First-principles data

formula	symmetry	case	measured	theory	remark	result
copper germanate (CuGeO3)	#12	-	-	r2SCAN+rVV10	-	layer thickness between outermost atomic planes 6.27 Å; stacking period per layer in the parent crystal 6.66 Å; d_min (interlayer, atom to atom) 2.69 Å
La5Mo2O12	#1	-	-	HSE06	-	clamped-ion dielectric permittivity ε(∞) 4.44; index of refraction 2.11; birefringence 0.273; reflectivity below the band gap 0.127; electronic dipole polarizability 37.6 Å³ per formula unit
Na2CeSbTe4	#10	-	-	r2SCAN+rVV10 shifted to the HSE06 gap	-	refractive index at 589 nm nearly normal to the ab plane 2.99; index of refraction at 3° to the a-axis for a wavelength of 589 nm 3.35; n_b(589 nm) 3.42
CTGS (Ca3Ga3TaSi2O14)	#150	-	-	r2SCAN	-	largest component of the Pockels tensor 1.05 pm/V; largest EO figure of merit n³r 5.99 pm/V; largest n³r divided by the dielectric constant along the field 0.29 pm/V
InAl2Sb3	Cc	electrons	-	HSE06 with spin–orbit coupling	-	(S²σ/τ)_max at room temperature 20 ×10¹⁰ W/(m K² s); (S²σ/τ)_max at T = 600 K 65 ×10¹⁰ W/(m K² s); (S²σ/τ)_max at T = 900 K 110 ×10¹⁰ W/(m K² s)
TiRhIr4	#65	-	-	r2SCAN	-	PDOS(E_F) of titanium 3d orbitals per eV per atom of Ti 0.54; PDOS(E_F) of rhodium 4d orbitals per eV per atom of Rh 0.59; PDOS(E_F) of iridium 5d orbitals per eV per atom of Ir 0.92
LaZn3P3	#176	-	-	r2SCAN	-	energy above the convex hull 33 meV per atom; cohesive energy E_c 3.37 eV atom⁻¹; D_calc 4.52 g/cm³
Co4PdCu	#174	+1.6% strain applied along the [11-20] axis	-	HSE06	-	computed energy gap 0.00 eV
LaAu4Ge2	#65	-	-	r2SCAN	-	unscreened Drude plasma frequency ħω_p 5.44 eV; unscreened plasma energy (minimum over polarisation directions) 5.14 eV; energy of the lowest plasmon mode 12.49 eV; localized surface plasmon resonance quality factor −ε_1/ε_2 at 633 nm 0.18; solar absorptance of an opaque sample 38 %; visible light transmittance of a 10 nm film 27 %
InCrO4	#63	T = 600 K	-	r2SCAN+U	-	ρc_v 2.88 MJ/(m³ K)
LiGeBO4	#82	-	-	r2SCAN	-	electron effective mass 0.60 m₀
rubidium magnesium iodide (RbMgI3)	#62	T = 300 K	-	r2SCAN+rVV10	-	median speed of the phonons responsible for heat conduction along the easiest heat-flow direction 1.1 km/s; median τ_ph (heat carriers, highest-κ direction) 4.2 ps
BaWC2	#1	-	-	r2SCAN+rVV10	-	D_calc 7.32 g/cm³; energy relative to competing phases 188 meV per atom; cohesive energy E_c 6.49 eV atom⁻¹; DOS(E_F) 0.23 per eV per atom
RhPdZnGa	#216	-	-	r2SCAN	-	reflection dip wavelength λ_dip 570 nm; reflectivity at the bottom of the spectral dip 46 %
Sc6WO12	#148	v_Sc	-	r2SCAN with HSE06 band edges	-	(+3/+2) CTL above the VBM 0.93 eV; (+3/+2) CTL below the CBM 3.72 eV; (+2/+1) CTL above the VBM 1.16 eV; (+2/+1) CTL below the CBM 3.50 eV; (+1/0) CTL above the VBM 1.46 eV; (+1/0) CTL below the CBM 3.20 eV
Ca2Ag5F12	#2	-	-	r2SCAN shifted to the HSE06 gap	-	n(0) 2.00; clamped-ion dielectric permittivity ε(∞) 4.02; refractive index n (λ = 589 nm) 1.94; long-wavelength Δn 0.558; birefringence at 589 nm 0.228; E_onset (direct absorption, α = 1/μm) 1.81 eV
IrPd3	#221	-	-	r2SCAN	-	room-temperature resistivity 6.6 μΩ cm
δ-GaSe	P63mc	-1% uniaxial strain along [1-100]	unstrained GaSe (P63mc): volume 24.41 Å³/atom (diffraction)	PET-OMat-S+D3(BJ) (machine-learned potential)	-	V/N 24.4 Å³ per atom
BaSb2O4	#12	-	-	r2SCAN+rVV10 shifted to the HSE06 gap	-	principal refractive index at 589 nm (axis inclined 33° to c) 1.96; index of refraction at 28° to the a-axis for a wavelength of 589 nm 1.97; n_b(589 nm) 2.08
Ga6SbAs5	#8	-	-	r2SCAN0	-	computed min. direct gap 1.838 eV
ZnSnSb1.25As0.75	I-42d	random alloy	-	HSE06	-	computed E_g (with SOC) 0.17 eV; computed band gap bowing parameter 1.32 eV
SrY2H8	#71	-	-	r2SCAN	-	yttrium 4d occupation number per atom 2.0; DOS-weighted average of E − E_VBM over occupied Y 4d states -3.49 eV; hydrogen 1s occupation number per atom 1.3; DOS-weighted average of E − E_VBM over occupied H 1s states -3.62 eV
Nb4As3N	#194	(20-21) face	-	r2SCAN	-	surface formation energy 1.85 J/m2
Gd3FeO6	#36	T = 600 K	-	r2SCAN+U	-	median mean free path of heat carriers 27 nm; median v_g of heat-carrying phonons 2.7 km/s; κ-weighted median phonon relaxation time 8.1 ps
Sc4NiPt2	I4/mmm	-	-	PBEsol	the magnetic order is undecided	maximum on-site magnetic moment 0.33 Bohr magnetons; magnetic polarization J 0.12 T; absolute spin polarisation at the Fermi level 4 %; energy of the lowest non-ferromagnetic order relative to the ferromagnetic state 0.0 meV per magnetic atom
SmZnAsO	#166	-	SmZnAsO (P4/nmm): band gap 1.9 eV (optical)	HSE06	4f levels left out	computed energy gap 1.56 eV
BaSrRhIn	#160	-	-	r2SCAN+rVV10	-	energy above the convex hull 91 meV per atom; cohesive energy E_c 3.52 eV atom⁻¹; D_calc 4.82 g/cm³
La2NBr2F	#72	v_La	-	r2SCAN with HSE06 band edges	further charges may be stable	unpaired electron count at charge +3 0.00; unpaired electron count at charge +2 1; unpaired electron count at charge -3 0.00
amorphous Al53Si29B18 oxide	-	-	-	r2SCAN+rVV10	a learned potential made the glass; this method failed its lab check; its conductivities tend to be low	Allen-Feldman thermal conductivity at 600 K 1.19 W/(m K)
NiIrGe	#62	-	-	r2SCAN	-	Ge NQCC (absolute value) 42.2 MHz; highest nuclear quadrupole resonance frequency of germanium 7.04 MHz
Ca2LaRuO6	#7	(0 1 0) face, terminated by O over O and CaO, from the bulk band edges	-	r2SCAN	-	surface electron affinity χ 4.01 eV
Im-3m Mo(100) on I41/amd YPO4(110)	-	-	-	r2SCAN+rVV10 with HSE06 band edges	this method failed a lab check: a barrier's change between two metals on one substrate	electron Schottky barrier 2.65 eV; hole Schottky barrier 5.22 eV